## Tl2O (trigonal, R-3m, hexagonal axes, 18 atoms per cell)
Experimental results
conventional cell volume: 403 Å³

## CeFe2Si2 (CeAl2Ga2 type, I4/mmm, 10 atoms per cell, X-ray diffraction)
Experimental results
conventional cell volume: 157 Å³

## Mn2Sn (P63/mmc, 6 atoms per cell, diffraction)
Experimental results
conventional cell volume: 91 Å³

## Ce2BiN (P4/nmm, Z = 2)
Experimental results
conventional cell volume: 212 Å³

## LiZn (Fd-3m, 16 atoms per cell)
Experimental results
conventional cell volume: 241 Å³

## Cs2KEuCl6 (Fm-3m, Z = 4, powder X-ray diffraction)
Experimental results
conventional cell volume: 1390 Å³

## YbEuSi4N7 (P63mc, Z = 2, 293 K, diffraction)
Experimental results
conventional cell volume: 302 Å³

## RbAlF4 (H0_8, P4/mmm, 6 atoms per cell)
Experimental results
conventional cell volume: 83 Å³